r²SCAN run on monoclinic Li2PbO3 (C2/c, No. 15) finished: r2SCAN-calculated ε_inf = 4.85
r²SCAN run on NbON (C2/m) finished: r2SCAN-calculated ε_inf = 7.99
r²SCAN run on tetragonal Sr3SiO5 (I4/mcm, No. 140) finished: r2SCAN-calculated ε_inf = 3.26
r²SCAN run on HfZrO4 (P-4m2) finished: r2SCAN-calculated ε_inf = 4.90
r²SCAN run on monoclinic Sr3O2(O2) (C2/m, No. 12) finished: r2SCAN-calculated ε_inf = 3.41
r²SCAN run on orthorhombic TlCaCl3 (Cmcm, No. 63) finished: r2SCAN-calculated ε_inf = 3.37
r²SCAN run on cubic K3SbS4 (I-43m, No. 217) finished: r2SCAN-calculated ε_inf = 3.68
r²SCAN run on beta-LiGaO2 finished: r2SCAN-calculated ε_inf = 3.11; vs expt.: electronic permittivity 2.9 (along b, spectroscopic ellipsometry)
r²SCAN run on CuAs2Cl (R3m) finished: r2SCAN-calculated ε_inf = 8.24
r²SCAN run on monoclinic NaVWO6 (Cm, No. 8) finished: r2SCAN-calculated ε_inf = 3.79
r²SCAN run on orthorhombic La2NBr2F (Ibam, No. 72) finished: r2SCAN-calculated ε_inf = 4.55
r²SCAN run on rhombohedral BaSrNI (R-3m, No. 166) finished: r2SCAN-calculated ε_inf = 5.32
r²SCAN run on monoclinic Ba2TaN3 (C2/c, No. 15) finished: r2SCAN-calculated ε_inf = 5.72
r²SCAN run on monoclinic Sr3W2O9 (C2/c, No. 15) finished: r2SCAN-calculated ε_inf = 4.35
r²SCAN run on tetragonal Sr2MgO2F2 (I4/mmm, No. 139) finished: r2SCAN-calculated ε_inf = 2.78
r²SCAN run on SrAgP (P63/mmc) finished: r2SCAN-calculated ε_inf = 11.05